## BaYLiTe₃ (No. 11)
PBEsol results
V/N: 32.4 Å³ per atom

## CoPt₂Pd (No. 2)
EAM (force field) results
V/N: 13.9 Å³ per atom

## Cs₂MnCl₄F₂ (No. 139)
r2SCAN+U+rVV10 results
V/N: 26.3 Å³ per atom

## L12 MnPt₃, +0.8% (110) biaxial strain
PET-OMat-S (machine-learned potential) results
V/N: 15.2 Å³ per atom
expt.: unstrained MnPt3 (Pm-3m): volume = 14.80 Å³/atom (diffraction)